Computed values

| crystal | symmetry | case | method | remark | result | lab value |
|---|---|---|---|---|---|---|
| NaCrSe₂(11-20) | No. 166 | 3.8 Å thick film | DFT (PBE) | - | E_vac − EF 4.1 eV | - |
| B2 ScPt | - | - | PET-OMAD-S (machine-learned potential) | - | mean atomic volume 17 A^3/atom | volume = 17.48 Å³/atom (diffraction) |
| CsNa4Bi4 | P4/mmm | - | r²SCAN+rVV10, from the optical spectrum | - | free-carrier plasma energy 5.81 eV | - |
| KAu₂Sn₂ | No. 129 | - | r2SCAN meta-GGA | - | net spin moment 0.0 μ_B/atom | - |
| Li₄Eu₃GeAs₂ | No. 166 | - | r²SCAN+rVV10 | the magnetic order is undecided | net spin moment 0.0 μ_B/atom | - |
| Li₁₁Co₆O₁₈ | No. 43 | - | r²SCAN+U | - | density 4.19 g/cm³; signed distance to the hull of all other phases (positive above) 46 meV atom⁻¹ | - |
| Y₂ScInN₄ | No. 99 | - | DFT (PBEsol) | - | elastic constant C13 113.7 GPa; elastic constant C33 301.1 GPa; elastic constant C44 62.30 GPa; Poisson's ratio (Hill) 0.283; polycrystalline longitudinal sound velocity 6.892 km/s; isotropic aggregate VS 3.789 km/s | - |
| RbLiHfF₆ | No. 216 | - | r²SCAN+rVV10 | - | mean atomic volume 15 A^3/atom | - |
| NaCu₃HfS₄ | No. 215 | - | r2SCAN meta-GGA | - | density 4.59 g/cm³; cohesion energy 4.35 eV atom⁻¹ | - |
| Al2PSb | P-4m2 | +1.2% uniaxial strain along [110] | GLLB-SC | - | theoretical E_gap 1.3 eV | - |
| NaCd₂InS₄ | No. 8 | - | r²SCAN+rVV10 | - | density 3.98 g/cm³; signed distance to the hull of all other phases (positive above) 77 meV atom⁻¹; cohesion energy 3.22 eV atom⁻¹ | - |
| K2YInO4 | P2/m | - | r2SCAN meta-GGA | - | theoretical E_gap 3.3 eV | - |
| Sr₂MnCrO₆ | No. 2 | - | r2SCAN meta-GGA | - | net spin moment 0.0 μ_B/atom | - |
| CsAuO | No. 62 | - | HSE06 hybrid DFT | - | theoretical minimum direct band gap 2.50 eV | - |
| LiSr₂Pt(210) | No. 225 | - | r2SCAN meta-GGA | - | γ_surf 0.2 J/m2 | - |
| AgHCO₃ | No. 2 | - | r²SCAN+D4 | - | mean atomic volume 11 A^3/atom | - |